AgAlTe2 [I-42d] by HSE06 hybrid DFT => theoretical Eg^dir 2.12 eV; vs lab value: band gap = 2.27 eV
β-zinc tetraborate by HSE06 hybrid DFT => theoretical Eg^dir 7.92 eV
tellurite (tellurium dioxide) by r2SCAN+rVV10 => theoretical Eg^dir 2.56 eV, theoretical E_gap with SO coupling 2.49 eV; vs lab value: optical gap = 3.7 eV (optical absorption)
ordered KCuSe0.5S0.5 [P-6m2, #187] by HSE06 hybrid DFT => theoretical Eg^dir 1.37 eV, theoretical E_gap with SO coupling 1.33 eV